DFT results

Compound, Symmetry, System, Method, Result, observed
cubic barium zirconium oxide, -, pressure: 12 GPa, PET-OMat-S (machine-learned potential), lowest optical phonon at the zone centre (negative if imaginary) 131.7 cm⁻¹, -
Ge3Sn, P3m1, -, PBEsol, lowest optical phonon at the zone centre (negative if imaginary) 36.98 cm⁻¹, -
cubic TiGeSi₄N₈, F4̄3m, -, PBEsol, lowest optical phonon at the zone centre (negative if imaginary) 261.3 cm⁻¹; mean electronic relative permittivity 6.818; long-wavelength refractive index (mean over directions) 2.611; birefringence (extraordinary less ordinary index) 0.000, -
rhombohedral AlBP₂, R3m, -, optB88-vdW, lowest optical phonon at the zone centre (negative if imaginary) 137.9 cm⁻¹, -
tetragonal Ti₂NbAl₅ intermetallic, P4/mmm, -, r²SCAN, lowest optical phonon at the zone centre (negative if imaginary) 139.3 cm⁻¹, -
tetragonal gallium scandium nitride (GaSc₄N₅), I4/m, -, PET-MAD-S 1.6 (machine-learned potential), lowest optical phonon at the zone centre (negative if imaginary) 71.64 cm⁻¹, -
rhombohedral beryllium zinc sulfide (BeZnS₂), R3m, uniaxially strained by +1% along [0001], PBEsol, lowest optical phonon at the zone centre (negative if imaginary) 110.8 cm⁻¹; mean lattice thermal conductivity at 300 K 26.78 W/(m K); lattice thermal conductivity across the c axis at 300 K 28.91 W/(m K); lattice thermal conductivity along the c axis at 300 K 22.54 W/(m K); mean lattice thermal conductivity at 300 K with a single isotope of each element 29.02 W/(m K), -
chalcopyrite cadmium tin diarsenide, -, -, PBEsol, lowest optical phonon at the zone centre (negative if imaginary) 38.95 cm⁻¹, -
IrPtSi2, P21/m, -, SevenNet-l3i5 (machine-learned potential), lowest optical phonon at the zone centre (negative if imaginary) 22.23 cm⁻¹, -
tetragonal RuCuNb₂ intermetallic, P4/mmm, -, PBEsol, lowest optical phonon at the zone centre (negative if imaginary) 118.0 cm⁻¹, -
orthorhombic scandium tantalum indium arsenide (ScTaInAs), Pmmn, -, PET-OMAD-S (machine-learned potential), lowest optical phonon at the zone centre (negative if imaginary) -48.19 cm⁻¹, -
trigonal Hf₂SSe₃, P3m1, +2% (0001) biaxial strain, PBE+D3(BJ), lowest optical phonon at the zone centre (negative if imaginary) 22.81 cm⁻¹, -
TiCl2, Fm-3m, -, PET-OMat-S (machine-learned potential), lowest optical phonon at the zone centre (negative if imaginary) 206.4 cm⁻¹, -
tetragonal copper tantalum sulfide (Cu₃TaS₄), I4̄2m, -, PET-MAD-S 1.6 (machine-learned potential), lowest optical phonon at the zone centre (negative if imaginary) 60.53 cm⁻¹, -
tetragonal Mg₃STe₂, I4̄m2, -, PBEsol+D3, lowest optical phonon at the zone centre (negative if imaginary) 45.76 cm⁻¹, -
Ti2WRu3, P4/mmm, -, PBEsol, lowest optical phonon at the zone centre (negative if imaginary) 102.6 cm⁻¹, -
β-elemental tin, -, +2.4% (001) biaxial strain, WC, lowest optical phonon at the zone centre (negative if imaginary) 30.47 cm⁻¹, -
hexagonal zirconium tungsten carbide (ZrWC₂), P6̄m2, -, PET-OMat-S (machine-learned potential), lowest optical phonon at the zone centre (negative if imaginary) 138.9 cm⁻¹, -
half-Heusler hafnium nickel stannide, -, +3.6% (001) biaxial strain, PBEsol, lowest optical phonon at the zone centre (negative if imaginary) 144.8 cm⁻¹; mean lattice thermal conductivity at 300 K 11.96 W/(m K); lattice thermal conductivity across the c axis at 300 K 10.73 W/(m K); lattice thermal conductivity along the c axis at 300 K 14.41 W/(m K); mean lattice thermal conductivity at 300 K with a single isotope of each element 12.37 W/(m K), "unstrained HfNiSn (F-43m): thermal conductivity 6.7 W/(m K) (300 K), thermal conductivity 12 W/(m K) (300 K)"
NiCu2Al3, P4/mmm, -, PBEsol, lowest optical phonon at the zone centre (negative if imaginary) 126.9 cm⁻¹, -
LiZnP, F-43m, -, PBEsol, lowest optical phonon at the zone centre (negative if imaginary) 236.0 cm⁻¹; mean lattice thermal conductivity at 300 K 10.11 W/(m K); mean lattice thermal conductivity at 300 K with a single isotope of each element 10.33 W/(m K), -
tetragonal TiSiC₂, P4̄m2, -, PET-OMAD-S (machine-learned potential), lowest optical phonon at the zone centre (negative if imaginary) 250.8 cm⁻¹, -
rock-salt strontium monotelluride, -, uniaxially strained by -1% along [001], PBEsol, lowest optical phonon at the zone centre (negative if imaginary) 117.8 cm⁻¹; mean lattice thermal conductivity at 300 K 9.754 W/(m K); lattice thermal conductivity across the c axis at 300 K 9.223 W/(m K); lattice thermal conductivity along the c axis at 300 K 10.82 W/(m K); mean lattice thermal conductivity at 300 K with a single isotope of each element 10.07 W/(m K), -
trigonal PtCuAl intermetallic, P3m1, -, PBEsol, lowest optical phonon at the zone centre (negative if imaginary) 87.47 cm⁻¹; resistivity from phonons at 300 K (in the basal plane) 9.486 μΩ cm; resistivity from phonons at 300 K (along c) 7.522 μΩ cm; electron-phonon coupling constant λ 0.373; electrons' mean free path at 300 K 9.912 nm, -
1T-niobium(IV) telluride, P3̄m1, +3% (0001) biaxial strain, optB86b-vdW, lowest optical phonon at the zone centre (negative if imaginary) 108.2 cm⁻¹, -
cubic LaPb₃ intermetallic, Pm3̄m, -, PBE, lowest optical phonon at the zone centre (negative if imaginary) 54.95 cm⁻¹, -
trigonal HfSiC₂, P3m1, -, PBEsol, lowest optical phonon at the zone centre (negative if imaginary) 159.4 cm⁻¹; mean lattice thermal conductivity at 300 K 41.84 W/(m K); lattice thermal conductivity across the c axis at 300 K 48.41 W/(m K); lattice thermal conductivity along the c axis at 300 K 28.71 W/(m K); mean lattice thermal conductivity at 300 K with a single isotope of each element 42.95 W/(m K); mean electronic relative permittivity 11.97, -
tetragonal gallium indium nitride (Ga₂InN₃), I4̄m2, -, PBEsol, lowest optical phonon at the zone centre (negative if imaginary) 121.5 cm⁻¹; mean lattice thermal conductivity at 300 K 82.45 W/(m K); lattice thermal conductivity across the c axis at 300 K 95.89 W/(m K); mean lattice thermal conductivity at 300 K with a single isotope of each element 91.48 W/(m K), -
ZrVWC2, R3m, -, PET-OMat-S (machine-learned potential), lowest optical phonon at the zone centre (negative if imaginary) 108.5 cm⁻¹, -
TaNbB2, P-6m2, -, PBEsol, lowest optical phonon at the zone centre (negative if imaginary) 182.1 cm⁻¹, -
cubic strontium difluoride, Fm3̄m, -, PBEsol, lowest optical phonon at the zone centre (negative if imaginary) 216.6 cm⁻¹; mean lattice thermal conductivity at 300 K 8.737 W/(m K); mean lattice thermal conductivity at 300 K with a single isotope of each element 8.750 W/(m K), thermal conductivity 0.1 W/(cm K)
half-Heusler TiCoAs, -, pressure: 2.5 GPa, PBEsol, lowest optical phonon at the zone centre (negative if imaginary) 264.3 cm⁻¹; mean electronic relative permittivity 18.80, -